First-principles data

Compound; Symmetry; Method; Bulk modulus [GPa]; measured
WBe3B2; P6/mmm; DFT (r2SCAN); 231; -
Sr2N; R-3m; PET-OMAD-S (machine-learned potential); 15; bulk modulus 33 GPa (synchrotron powder XRD in a diamond-anvil cell at room temperature)